First-principles data

optB86b-vdW predicts that Pt5InAl4 (P4/mmm) (remark: doubtful: it includes the strain energy of another functional's geometry) has a heat of formation of -0.8 eV atom⁻¹.
LDA predicts that Pb3O4 (P42/mbc) (remark: doubtful: it includes the strain energy of another functional's geometry) has a heat of formation of -1.2 eV atom⁻¹. When it is measured, the formation enthalpy is -734.7 kJ/mol (tetragonal, 298 K).
r²SCAN+rVV10 gives cubic ZnNiH₃ (Pm3̄m) a heat of formation of 0.2 eV atom⁻¹.
r²SCAN+rVV10 gives tetragonal CdBeBr₄ (P4̄2c) a heat of formation of -1.1 eV atom⁻¹.
r²SCAN gives BeHfO3 (R-3c) a heat of formation of -3.3 eV atom⁻¹.
PBEsol predicts that TaPt2Ni (I-4m2) has a heat of formation of -0.6 eV atom⁻¹.
r²SCAN predicts that monoclinic BaTi₃Ga₅ (C2/m) has a heat of formation of -0.5 eV atom⁻¹.
r²SCAN predicts that rhombohedral Y₈P₃Se₄S (R3̄m) has a heat of formation of -2.1 eV atom⁻¹.
HSE06 gives cubic MgAgSn (F4̄3m) (remark: doubtful: it includes the strain energy of another functional's geometry) a heat of formation of -0.1 eV atom⁻¹.
r²SCAN gives cubic beryllium aluminate (BeAl₂O₄) (Fd3̄m) a heat of formation of -3.2 eV atom⁻¹. In experiments on BeAl2O4 (Pnma), the formation enthalpy is -2301 kJ/mol (298 K, Kubaschewski's thermochemical tables).
r²SCAN+rVV10 gives trigonal WMo₂Se₂S₄ (P3m1) a heat of formation of -0.8 eV atom⁻¹.
r²SCAN predicts that cubic LaMgAgZn (F4̄3m) has a heat of formation of -0.3 eV atom⁻¹.
r²SCAN gives tetragonal BaIn₃Ga (I4mm) a heat of formation of -0.5 eV atom⁻¹.
r²SCAN gives tetragonal Fe₂Co (I4/mmm) a heat of formation of -0.2 eV atom⁻¹.
r²SCAN predicts that trigonal Ag₂Cu₇Sn₃ (P3m1) (remark: doubtful: it includes the strain energy of another functional's geometry) has a heat of formation of 0.1 eV atom⁻¹.
OFR2 gives stibnite Sb2S3 (Pnma) a heat of formation of -0.3 eV atom⁻¹. As measured, it has a formation enthalpy of -36 kcal/mol (298 K).